CuBS2 (I-42d)
functional: r2SCAN
calculated band gap: 2.0 eV
measured: band gap 3.61 eV (powder, UV-Vis diffuse reflectance)

La10ZnSi5 (Fmm2)
functional: r2SCAN
calculated band gap: 0.0 eV

BiGaO3 (P21/c)
functional: HSE06
calculated band gap: 4.3 eV

α-NiMoO4 (C2/m), +1.6% biaxial strain in the (100) plane
functional: HSE06
calculated band gap: 4.2 eV
measured: unstrained NiMoO4 (C2/m): band gap 2.2 eV

LiTlNpCl5 (C2/c)
functional: HSE06
calculated band gap: 3.8 eV

SbO(AsO4) (P212121)
functional: HSE06
calculated band gap: 4.0 eV

TiNi5 (Cmmm)
functional: HSE06
calculated band gap: 0.0 eV

h-MgO (P63/mmc)
functional: r2SCAN
calculated band gap: 4.1 eV
measured: MgO (phase not stated): band gap 7.8 eV (bulk value, approximate)

NbPt4S6Se4 (P3m1), +2.4% uniaxial strain along [11-20], other dimensions held
functional: HSE06
calculated band gap: 0.0 eV

Ba3BiO6 (R-3)
functional: r2SCAN
calculated band gap: 0.0 eV

Fr2NaCrH6 (P-3m1)
functional: HSE06
calculated band gap: 4.7 eV

CeCl2F2 (Cmmm)
functional: HSE06
calculated band gap: 2.1 eV

1T-TiS2 (P-3m1), +2% uniaxial strain along [0001], other dimensions held
functional: HSE06+D3(BJ)
calculated band gap: 0.6 eV
measured: TiS2 (P-3m1): band gap 0.3 eV (give or take 0.1, an indirect gap, at an unstated temperature, by angle-resolved photoemission, on a nearly stoichiometric sample)

Ca3Al2P4 (C2/c)
functional: HSE06
calculated band gap: 1.9 eV

MnAlGe (manganese aluminum germanide) (Imm2)
functional: HSE06
calculated band gap: 0.0 eV
measured: MnAlGe (P4/nmm): band gap 0 eV (metallic, no gap)

Ba2BiFeO5 (Cmc21)
functional: HSE06
calculated band gap: 3.4 eV